Simulation summary

Q: What does r2SCAN meta-GGA give for calcium scandate (CaSc2O4) in Fd-3m?
A: The maximum phonon wavenumber is 672 1/cm, the highest LO phonon frequency at Γ is 672 1/cm, the average phonon frequency is 352 1/cm, the TD derived from the average phonon frequency is 675 K, the largest phonon DOS gap is 28 1/cm and the zero-point vibrational energy (ZPVE) is 65.4 meV atom⁻¹.

Task: estimate the r2SCAN+U result for NiPtF6 in P-31c.
Answer: maximum phonon wavenumber 640 1/cm, average phonon frequency 315 1/cm, TD derived from the average phonon frequency 604 K, largest phonon DOS gap 157 1/cm, zero-point vibrational energy (ZPVE) 58.6 meV atom⁻¹ and mass-specific isochoric heat capacity at 298 K 0.437 kJ/(kg K)

Task: estimate the r2SCAN+rVV10 result for Cs2KAs in P6_3/mmc.
Answer: maximum phonon wavenumber 145 1/cm, highest LO phonon frequency at Γ 145 1/cm, average phonon frequency 71 1/cm, TD derived from the average phonon frequency 136 K, largest phonon DOS gap 11 1/cm and zero-point vibrational energy (ZPVE) 13.2 meV atom⁻¹

Task: estimate the r2SCAN meta-GGA result for Th(SO4)(OH)2 in Pnma.
Answer: maximum phonon wavenumber 3738 1/cm, highest LO phonon frequency at Γ 3738 1/cm, average phonon frequency 676 1/cm, TD derived from the average phonon frequency 1297 K, largest phonon DOS gap 2489 1/cm and zero-point vibrational energy (ZPVE) 125.7 meV atom⁻¹

Task: estimate the r2SCAN meta-GGA result for LaAcO2Te in I4mm.
Answer: maximum phonon wavenumber 512 1/cm, highest LO phonon frequency at Γ 512 1/cm, average phonon frequency 206 1/cm, TD derived from the average phonon frequency 395 K, largest phonon DOS gap 67 1/cm and zero-point vibrational energy (ZPVE) 38.3 meV atom⁻¹

Task: estimate the r2SCAN meta-GGA result for Hf2ZrN2 in R-3m.
Answer: maximum phonon wavenumber 524 1/cm, average phonon frequency 286 1/cm, TD derived from the average phonon frequency 549 K, largest phonon DOS gap 177 1/cm, zero-point vibrational energy (ZPVE) 53.2 meV atom⁻¹ and mass-specific isochoric heat capacity at 298 K 0.217 kJ/(kg K)

Task: estimate the r2SCAN+rVV10 result for C5H12ClNO2 in P2_1.
Answer: maximum phonon wavenumber 3276 1/cm, highest LO phonon frequency at Γ 3276 1/cm, average phonon frequency 1252 1/cm, TD derived from the average phonon frequency 2402 K, largest phonon DOS gap 1259 1/cm and zero-point vibrational energy (ZPVE) 232.9 meV atom⁻¹

Task: estimate the r2SCAN meta-GGA result for B2 YZn in Pm-3m.
Answer: maximum phonon wavenumber 175 1/cm, average phonon frequency 113 1/cm, TD derived from the average phonon frequency 217 K, largest phonon DOS gap 0 1/cm, zero-point vibrational energy (ZPVE) 21.1 meV atom⁻¹ and mass-specific isochoric heat capacity at 298 K 0.315 kJ/(kg K)
When it is measured, the Debye temperature is 306.8 K (single crystal, from elastic constants, single-crystal elastic constants).

Q: What does r2SCAN+U give for monoclinic Li2Co(SO4)2?
A: The maximum phonon wavenumber is 1250 1/cm, the average phonon frequency is 501 1/cm, the TD derived from the average phonon frequency is 960 K, the largest phonon DOS gap is 330 1/cm, the zero-point vibrational energy (ZPVE) is 93.1 meV atom⁻¹ and the mass-specific isochoric heat capacity at 298 K is 0.791 kJ/(kg K).

Task: estimate the r2SCAN meta-GGA result for Sr5Si2N6 in C2/c.
Answer: maximum phonon wavenumber 888 1/cm, highest LO phonon frequency at Γ 888 1/cm, average phonon frequency 346 1/cm, TD derived from the average phonon frequency 664 K, largest phonon DOS gap 37 1/cm and zero-point vibrational energy (ZPVE) 64.3 meV atom⁻¹

Q: What does r2SCAN+rVV10 give for scandium oxyiodide (ScOI) in C2/m?
A: The maximum phonon wavenumber is 639 1/cm, the highest LO phonon frequency at Γ is 616 1/cm, the average phonon frequency is 263 1/cm, the TD derived from the average phonon frequency is 505 K, the largest phonon DOS gap is 0 1/cm and the zero-point vibrational energy (ZPVE) is 49.0 meV atom⁻¹.

Q: What does r2SCAN meta-GGA give for MnP-type NiSi in Pnma?
A: The maximum phonon wavenumber is 413 1/cm, the average phonon frequency is 264 1/cm, the TD derived from the average phonon frequency is 506 K, the largest phonon DOS gap is 0 1/cm, the zero-point vibrational energy (ZPVE) is 49.0 meV atom⁻¹ and the mass-specific isochoric heat capacity at 298 K is 0.498 kJ/(kg K).
In the lab, it shows a Debye temperature of 497 K (single crystal, calorimetric, T^3 term of the low-temperature specific heat).

Q: What does r2SCAN meta-GGA give for Ag3SbS4 in Pmn2_1?
A: The maximum phonon wavenumber is 366 1/cm, the highest LO phonon frequency at Γ is 364 1/cm, the average phonon frequency is 159 1/cm, the TD derived from the average phonon frequency is 304 K, the largest phonon DOS gap is 83 1/cm and the zero-point vibrational energy (ZPVE) is 29.5 meV atom⁻¹.

Q: What does r2SCAN meta-GGA give for Fe3VSe4 in P-4?
A: The maximum phonon wavenumber is 324 1/cm, the highest LO phonon frequency at Γ is 322 1/cm, the average phonon frequency is 180 1/cm, the TD derived from the average phonon frequency is 346 K, the largest phonon DOS gap is 59 1/cm and the zero-point vibrational energy (ZPVE) is 33.5 meV atom⁻¹.

Q: What does r2SCAN+rVV10 give for CsBi2CuS4 in Cmc21?
A: The maximum phonon wavenumber is 317 1/cm, the highest LO phonon frequency at Γ is 308 1/cm, the average phonon frequency is 138 1/cm, the TD derived from the average phonon frequency is 264 K, the largest phonon DOS gap is 28 1/cm and the zero-point vibrational energy (ZPVE) is 25.6 meV atom⁻¹.

Task: estimate the r2SCAN meta-GGA result for YAg3Ti4O12 in Im-3 (remark: may be too low, without LO-TO splitting).
Answer: maximum phonon wavenumber 785 1/cm